First-principles data

We ran r2SCAN on BaSrYTaO6 [F-43m] and found that its calculated energy band gap is 4.0 eV.
We ran PBE on Cs2Pt3S2Se2 [Fmm2] (-1% isotropic strain within the (001) plane) (remark: doubtful) and found that its directionally averaged hole effective mass (harmonic mean) is 1.536 m0.
When zinc cyanamide [I-42d] is calculated with r2SCAN, the calculated energy band gap is 3.9 eV. In the lab, ZnCN2 (I-42d) shows a band gap of 4.32 eV (indirect gap).
When GaAlN2 (gallium aluminum nitride) [P3m1] (using the InAlN2 cell parameters) is calculated with HSEsol, the calculated minimum direct band gap is 2.744 eV.
When Cu4Zn3Ga [Im-3m] is calculated with r2SCAN, the photon-energy span of the hyperbolic band is 0.00 eV, the chroma C* is 4, the CIE L* is 79, the a* value is -1, the b* value is -4 and the minimum plasma energy over polarizations is 8.84 eV.
When delafossite LuAgO2 is calculated with HSE06, the calculated lowest direct bandgap is 4.37 eV.
We ran PET-OMat-S (machine-learned potential) on KTO [Pm-3m] and found that its G_VRH is 121.3 GPa, its Hill-averaged Young's modulus is 298.6 GPa, its Poisson's ratio (Voigt–Reuss–Hill average) is 0.230, its vL (polycrystal) is 7.128 km s⁻¹, its transverse sound velocity vt of the polycrystalline aggregate is 4.219 km s⁻¹ and its elastic Debye temperature θD is 590.8 K. In the lab, it shows a shear modulus of 124 GPa, a Young's modulus of 316 GPa, a Poisson's ratio of 0.27 and a Debye temperature of 594 K (cubic perovskite, from elastic constants, low-temperature limit).
We ran GW (G0W0 from PBE) on potassium telluride [Fm-3m] (P = 1.5 GPa) and found that its calculated energy band gap is 3.9 eV.
We ran r2SCAN on MnAgAs [P4/nmm] and found that its electron effective mass is 0.13 m0.
We ran PBE on La2Rh5B4 (lanthanum rhodium boride) [Fmmm] and found that its V/N is 14 Å3/atom. As measured, it has a volume of 14.17 Å³/atom (diffraction).
We ran MACE-MPA-0 (machine-learned potential) on HfZrSi2O8 [P-4m2] and found that its E_f is -3.0 eV per atom.
When Tl2ZnGeTe4 [I-42m] is calculated with HSE06, the calculated lowest direct bandgap is 0.72 eV.
When Hg2PtI6 (mercury platinum iodide) [P-1] (gap: HSE06, wavelength: 589, thickness: 500) is calculated with r2SCAN, the calculated Kane energy at the minimum direct band gap is 0.27 eV.
We ran PBEsol, at 300 K with vibrations on cubic aluminium phosphide and found that its PBEsol volume at 300 K including vibrational effects is 20.59 Å3/atom.
When antifluorite potassium sulphide (P = 3 GPa) is calculated with TASK, the calculated energy band gap is 5.5 eV.
We ran r2SCAN on NaAgTe (sodium silver telluride) [Pnma] and found that its mass density is 5.67 g/cm^3, its energy relative to competing phases is -39 meV atom⁻¹ and its E_coh is 2.73 eV per atom.
When Ca2NiCu3Si4 [P-4m2] is calculated with r2SCAN, the V/N is 16 Å3/atom.
We ran PBE on the (10-10) facet of NiAs-type nickel antimonide (film thickness 6.9 Å) and found that its electronic density of states near the Fermi level (within about 0.2 eV) is 0.915 states/eV per atom.
When CsHfF5 [Cm] is calculated with r2SCAN, the E_f is -3.8 eV per atom.
We ran PBE on KBaBe4As4 (potassium barium beryllium arsenide) [P4/mmm] and found that its V/N is 20 Å3/atom.
We ran LDA on LuPd2Pb [Fm-3m] (on the lattice of LuPd2Sn) and found that its electronic density of states near the Fermi level (within about 0.2 eV) is 0.420 states/eV per atom and its mean carrier speed at the Fermi energy is 6.098 10⁵ m/s.
When zinc-doped GaSb with a dopant concentration of 10^18.2 cm⁻³, annealed at 350 °C after growth at 400 °C, an anion share of 0.6 and a hydrogen partial pressure of 10^−3 bar is calculated with VASP (PBEsol with hybrid band edges), the log₁₀ of the hole density in cm⁻³ is 18.20, the log10 of the compensating charge concentration in cm⁻³ is 12.55, the solid solubility as log10(atoms/cm³) is 20.01 and the chemical potential excess over saturation is -0.563 eV.
When the Ti-Nb-Au compound TiNb2Au2 [I4mm] is calculated with PBEsol, the resistivity of a square wire of width 8 nm at 300 K is 39.8 uOhm cm.
When lanthanum fluoride sulfide [P4/nmm] is calculated with PBEsol, the lowest Γ-point phonon frequency excluding acoustic modes (imaginary reported as negative) is 90.06 cm⁻¹, the κl,avg (300 K) is 4.800 W/m·K, the phonon thermal conductivity perpendicular to the c-axis at 300 K is 4.940 W/m·K, the lattice thermal conductivity κL along c at 300 K is 4.520 W/m·K and the lattice thermal conductivity (κxx + κyy + κzz)/3 at 300 K with one isotope per element is 4.805 W/m·K.
We ran PET-OMAD-S (machine-learned potential) on the Sc-Ag-Rh compound Sc2AgRh [P4/mmm] and found that its transverse sound velocity vt of the polycrystalline aggregate is 2.420 km s⁻¹ and its elastic Debye temperature θD is 311.2 K.
When Co2NiCu [Pmm2] is calculated with SevenNet-0 (machine-learned potential), the E_f is 0.1 eV per atom.
We ran MACE-MPA-0 (machine-learned potential) on the Ti-Ga compound Ti2Ga [P63/mmc] (-1.5% isotropic strain within the (0001) plane) and found that its V/N is 16 Å3/atom. Measurements on unstrained Ti2Ga (P63/mmc) find a volume of 16.15 Å³/atom (diffraction).
We ran RPBE on D022 vanadium trialuminide (+1% isotropic strain within the (001) plane) (remark: doubtful) and found that its electronic density of states near the Fermi level (within about 0.2 eV) is 0.204 states/eV per atom.
We ran mBJ on CaAl2Si2-type BaMg2As2 and found that its calculated minimum direct band gap is 2.316 eV.
When Ti3Ir2PdGa3 [P-62m] is calculated with r2SCAN, the r2SCAN square-wire resistivity ρ (w = 8 nm, T = 300 K) is 147.2 uOhm cm.
When aluminum [Fm-3m] is calculated with PBE, the V/N is 17 Å3/atom. In experiments on it, the volume is 16.41 Å³/atom (diffraction).
We ran r2SCAN on barium metal-I and found that its V/N is 65 Å3/atom. As measured, it has a volume of 62.50 Å³/atom (5 K, diffraction).